With r²SCAN+U, we obtain for BaVS2O8 (space group R-3) a volume of 13 Å³/atom. Calculations on Zn6Au5Ni (space group Immm) with r²SCAN yield a mean Bader basin volume (Ni) of 13.3 Å³, a mean Bader basin volume (Au) of 19.6 Å³ and a mean Bader basin volume (Zn) of 11.3 Å³. With r²SCAN, we obtain for ordered Si0.5Ge0.25Sn0.25 (space group Cm) (-1.5% uniaxial strain along [010]) a volume of 25 Å³/atom. With r²SCAN, we obtain for Dy3SmNa4S8 (space group R-3m) a volume of 23 Å³/atom. Calculations on Bi2CrZr3Hf3 (space group P-62m) with r²SCAN yield a net moment of 0.3 μB/atom. Calculations on hole transport in Cu2O (space group Imma) with HSE06+SOC yield a Seebeck coefficient at 300 K (doping 1e+18 per cm³) of 633 μV/K, a Seebeck coefficient at 300 K (doping 1e+19 per cm³) of 435 μV/K, a Seebeck coefficient at 300 K (doping 1e+20 per cm³) of 244 μV/K and a Seebeck coefficient at 300 K (doping 1e+21 per cm³) of 95 μV/K. With r²SCAN, we obtain for FrDy2AlO5 (space group R-3c) a density of 7.92 g/cm³ and an energy above competing phases of 148 meV/atom. With HSE, we obtain for a (110) film of Bi3SbS6 (about 8 Å thick (on the ordered crystal's own axes), with Se for the outermost S) a calculated smallest direct gap of 1.202 eV. In experiments on C14H12Br4 (P-1), a = 6.614, b = 7.177, c = 8.776 Å (single crystal, 100 K, single-crystal X-ray diffraction, on the paper's own axes). Calculations on C14H12Br4 (space group P-1) (at 1 GPa) with HSE06+D3 yield a lattice constant a of 6.521 Å, a lattice constant b of 7.017 Å, a lattice constant c of 8.651 Å, a density of 2.369 g/cm³, a mean distance to the nearest neighbour of 1.262 Å and a shortest distance from H to its first shell of neighbours of 1.084 Å. With HSE, we obtain for C20H14N2O8 (space group P-1) a calculated least direct gap of 2.29 eV and a calculated band gap with spin-orbit coupling of 2.29 eV. Calculations on BeK4As2 (space group R-3m) with r²SCAN+SOC (remark: The undoped crystal's own electrons and holes change the coefficient by 10 μV/K or more up to 10¹⁸ per cm³ at 900 K, and the second set's often at heavier doping and lower temperature too. Those values hang on the gap, and on giving electrons and holes the same relaxation time. r2SCAN usually makes a gap too narrow. HSE06 gives these bands a gap of 1.55 eV; The holes are so heavy that they may hop rather than move in bands, which the calculation assumes) yield a undoped Seebeck coefficient (900 K) of -675 μV/K. Calculations on CoPt7 (space group Fm-3m) with r²SCAN yield a site moments (Co) of 2.37 μB.